Computed values

crystal & symmetry & system & experiment & functional & volume [Å³/atom] \\
\hline
MgScB4 & Pmma & (2,2) superlattice & - & r2SCAN+D3(BJ) & 9.7 \\
Tl2Ga2AlAs5 & R3m & - & - & PET-OMAD-S (machine-learned potential) & 25.7 \\
Al3GaS4F4 & P3m1 & - & - & r2SCAN+D3(BJ) & 19.0 \\
MgAl2TiO6 & P-3m1 & - & - & PBEsol & 11.0 \\
CaMn4Al8 & I4/mmm & - & - & r2SCAN & 16.0 \\
AgCuAl2Te4 & I-4 & under biaxial strain of +3% in the (100) plane & - & PBEsol & 28.9 \\
In2SnSe5 & P1 & - & - & r2SCAN+rVV10 & 32.0 \\
wurtzite ZnO & P63mc & -2.25% biaxial strain in the (10-10) plane & unstrained ZnO (P63mc): volume = 11.80 Å³/atom (diffraction) & r2SCAN+D4 & 11.5 \\
Ba5Sb2OTe & P4/mmm & - & - & SevenNet-0 (machine-learned potential) & 39.4 \\
Nb6VAl & Cmmm & - & - & r2SCAN & 17.2 \\
La2NiZn & Amm2 & at a pressure of 3 GPa & - & r2SCAN & 24.0 \\
HgAuSe & C2/m & - & - & r2SCAN+rVV10 & 24.9 \\
Cd2Sn2SbAs3 & C2 & - & - & r2SCAN+rVV10 & 29.5 \\
hexagonal trisodium antimonide & P63/mmc & - & volume = 29.48 Å³/atom (diffraction) & HSE06 & 29.0 \\
(SCl3)(ICl4) & P21/c & - & - & r2SCAN+rVV10 & 27.4 \\
K2Ag2PuTe4 & C2/m & - & - & r2SCAN+rVV10 & 31.4 \\